- zinc oxide ZnO, In–vacancy complex (InZn–VZn): PBE0 pair binding energy for In_{Zn}^{•} + V_{Zn}^{×} ⇌ (In_{Zn}–V_{Zn})^{•} (positive means attraction) 0.48 eV, pair binding energy for In_{Zn}^{•} + V_{Zn}′ ⇌ (In_{Zn}–V_{Zn})^{×} (positive means attraction) 0.80 eV, pair binding energy for In_{Zn}^{•} + V_{Zn}′′ ⇌ (In_{Zn}–V_{Zn})′ (positive means attraction) 1.09 eV
- B6 Li1 Si1 (space group Cmce, No. 64): r²SCAN distance between nearest boron atoms 1.76 Å, shortest Si–B bond length 2.02 Å, shortest Li–B bond length 2.29 Å
- Ca-Pd-Pt-Sn compound Ca2PdPtSn4 (space group Amm2, No. 38): r²SCAN ħω_p (intraband, unscreened) 4.74 eV, minimum unscreened plasma energy over polarizations 4.50 eV, lowest plasmon energy ħω_pl 13.30 eV, opaque-surface solar absorptance α_sol 44 %, visible transmittance T_vis at a film thickness of 10 nm 25 %, spectral width of the hyperbolic regime 0.00 eV
- Sc-Ta-Cr compound ScTaCr4 (space group F-43m, No. 216): r²SCAN g(E_F) 0.44 per eV per atom
- aragonite CaCO3, Li-for-Ca substitution (LiCa): DD-RSH-CAM (remark: further charges may be stable) charge-state transition level (0/−) referenced to the VBM 2.32 eV, charge-state transition level (0/−) under the CBM 6.74 eV
- baddeleyite-type HfO2(111) covered by W(110): r2SCAN+rVV10 (remark: this method failed a lab check: a work of adhesion's change between two substrates) interfacial cleavage energy 1.75 J/m2, effective work of adhesion min(W_sep, 2γ_metal) 1.75 J/m2, contact angle 124 °
- Sc8Fe2Au (space group C2/m): r²SCAN (remark: elastically unstable) stiffness matrix element C46 19.9 GPa
- Ba-Mg-Ag compound Ba3MgAg3 (space group C2/m, No. 12): r²SCAN number of electrons in occupied 5p states per Ba atom 6.0, centroid of the occupied Ba 5p PDOS (E_F = 0) -14.44 eV, number of electrons in occupied 4d states per Ag atom 9.9, centroid of the occupied Ag 4d PDOS (E_F = 0) -5.00 eV
- Fe-Ni-Pd-Pt compound Fe4NiPd2Pt2 (space group C2/m, No. 12): r²SCAN number of electrons in occupied 5d states per Pt atom 9.1, centroid of the occupied Pt 5d PDOS (E_F = 0) -3.83 eV
- magnesium niobium oxide Mg3Nb2O8 (space group Cmce, No. 64), interstitial H atom (H_{i}), in the growth that favours it most: r2SCAN with HSE06 band edges formation energy at the VBM for charge state +1 -2.98 eV, formation energy at the VBM for charge state 0 1.51 eV, formation energy at the VBM for charge state -1 6.06 eV
- Sr2GeTe2S2 (space group P21/m): r2SCAN+rVV10 maximum phonon wavenumber 395 cm^-1, frequency of the uppermost LO branch as q → 0 395 cm^-1, average phonon wavenumber 146 cm^-1, Debye temperature Θ_D based on the mean phonon frequency ⟨ω⟩ 280 K, width of the largest phonon bandgap 84 cm^-1, vibrational energy at 0 K 27.2 meV/atom
- K3LiPa3S8 (space group R-3m): r2SCAN+rVV10 average atomic basin volume of potassium from Bader analysis 21.6 Å³, average atomic basin volume of lithium from Bader analysis 4.2 Å³, average atomic basin volume of protactinium from Bader analysis 20.2 Å³, average atomic basin volume of sulfur from Bader analysis 34.7 Å³
- ZnO(10−10) covered by Ru(0001): r2SCAN+rVV10 (remark: this method failed a lab check: a work of adhesion's change between two substrates) interfacial cleavage energy 1.95 J/m2, effective work of adhesion min(W_sep, 2γ_metal) 1.95 J/m2, contact angle 114 °
- Ni-Ru-Rh compound Ni2RuRh3 (space group Fddd, No. 70): r²SCAN shortest Ni–Rh bond length 2.59 Å, shortest Ru–Rh bond length 2.62 Å
- titanium palladium silicide TiPdSi (space group P2_1/m, No. 11): r²SCAN color coordinate L* 79, CIELAB a* 0.00, b* (CIELAB color) 5, CIELAB chroma C* 5
- palladium tin antimonide Pd3SnSb2 (space group P2_1/m, No. 11): r²SCAN formation enthalpy -0.4 eV/atom
- Nb-Pt-Zn compound Nb2Pt9Zn (space group P4/mmm, No. 123): r²SCAN color coordinate L* 82, CIELAB a* -2, b* (CIELAB color) -2, CIELAB chroma C* 3
- samarium terbium bromide SmTbBr3 (space group C2/m, No. 12): r2SCAN+rVV10 (remark: 4f levels left out) convex hull distance ΔE_hull 0.0 meV/atom, density ρ 6.05 g/cm3
- rubidium indium neptunium iodide RbIn2NpI6 (space group R3, No. 146): r2SCAN+U convex hull distance ΔE_hull 39 meV/atom, density ρ 4.39 g/cm3
- Y-Pt-Ga compound Y6Pt13Ga4 (space group Im-3m, No. 229), (100) surface, terminated by 4 Pt over Y: r²SCAN work function φ 4.2 eV
- magnesium zirconium vanadium oxide Mg2ZrV2O6 (space group Pnma, No. 62): r2SCAN+U V/N 11 Å³/atom
- cesium yttrium actinium oxide Cs3YAc2O6 (space group C2/m, No. 12): r²SCAN number of electrons in occupied 5p states per Cs atom 5.9, Cs 5p-band center vs. VBM (occupied states) -8.09 eV, number of electrons in occupied 4d states per Y atom 1.2, Y 4d-band center vs. VBM (occupied states) -1.42 eV, number of electrons in occupied 6d states per Ac atom 1.2, Ac 6d-band center vs. VBM (occupied states) -1.54 eV
- magnesium copper phosphide MgCu4P3 (space group P4/mmm, No. 123): r²SCAN modulus of the copper nuclear quadrupole coupling e²Qq/h 6.67 MHz, highest-frequency Cu NQR line 3.80 MHz
- calcium molybdenum oxide CaMo2O7 (space group P2_1, No. 4): r2SCAN shifted to the HSE06 gap refractive index for 589 nm light polarised at an angle of 33° to the a-axis 1.83, refractive index (589 nm, 22° from c) 1.87, index of refraction for b-polarized light (589 nm) 1.87
- stannite-type Cu2ZnGeSe4: HSEsol calculated band gap 0.8 eV; vs observed: Cu2ZnGeSe4 (I-4): band gap 1.38 eV (powder, diffuse reflectance)
- Co-Ir-Ga compound Co2IrGa (space group F-43m, No. 216): r²SCAN total magnetic moment per atom 1.0 Bohr magnetons per atom
- amorphous Sb32As25Te43: r2SCAN with HSE06's shift (remark: a learned potential made the glass; this method failed a lab check: Tauc gap, between like materials) calculated band gap energy by the Tauc method 0.585 eV
- Pd-Ag-Zn compound PdAgZn14 (space group P4/mmm, No. 123): r²SCAN ε_1 at 633 nm -28, imaginary dielectric function ε_2(633 nm) 21
- silver zinc oxide Ag2ZnO4 (space group I4_1/a, No. 88): r²SCAN formation enthalpy -0.4 eV/atom
- CaLa2Ag2 (space group P4/mbm): r²SCAN electric field gradient V_zz at Ca 1.26 ×10²¹ V/m², η_Q(Ca) 0.00, modulus of the calcium nuclear quadrupole coupling e²Qq/h 1.24 MHz, highest-frequency Ca NQR line 0.266 MHz, electric field gradient V_zz at La -3.41 ×10²¹ V/m², η_Q(La) 0.21
- Sr-Mg-Al compound SrMg6Al2 (space group P4/mmm, No. 123), neutral vacancy on the Al sublattice (VAl), 72-atom cell: r2SCAN+rVV10 DOS within ~0.4 eV of E_F 0.412 states/eV per atom
- SnGeTe2 (space group Pm): r2SCAN+rVV10 average phonon wavenumber 92 cm^-1, Debye temperature Θ_D based on the mean phonon frequency ⟨ω⟩ 177 K, width of the largest phonon bandgap 0 cm^-1, vibrational energy at 0 K 17.1 meV/atom, heat capacity per unit mass at constant volume and 298 K 0.219 J/(g K)